crystal & space group & method & plasma energy of the free electrons [eV] & expt. \\
\hline
perovskite IrSrO$_{3}$ & Pnma, orthorhombic & r2SCAN, from the optical spectrum & 2.18 & - \\
TaC & P6$_{3}$/mmc, hexagonal & r2SCAN+rVV10, from the optical spectrum & 3.98 & TaC (Fm-3m): plasma energy 7.9 eV (fit to optical phase data) \\